Computed values

DFT-r2SCAN predicts that AgAlGe2O6 (space group C2/c) (at 300 K) has a lattice thermal conductivity along the a axis of 1.6 W/(m·K), a phonon thermal conductivity along b of 1.2 W/(m·K) and a c-axis lattice thermal conductivity of 1.8 W/(m·K).
DFT-r2SCAN predicts that WSi2 (space group Cccm) has a V/N of 13.4 Å³/atom. Experiment gives WSi2 (I4/mmm) a volume of 13.48 Å³/atom (diffraction).
r2SCAN+U shifted to the HSE06 gap predicts that VS₃O₉ (space group Cc, #9) has a RI (long-wavelength limit) of 2.06, an electronic contribution to the dielectric constant of 4.23, a double refraction at long wavelengths of 0.511, a double refraction for 589 nm light of 1.578, a threshold energy for direct absorption of 1 per micrometer of 1.58 eV and a calculated absorption onset energy minus bandgap of 0.01 eV.
DFT-r2SCAN gives Pd₄Si (space group P4/nbm, #125) a heat of formation of -0.45 eV per atom.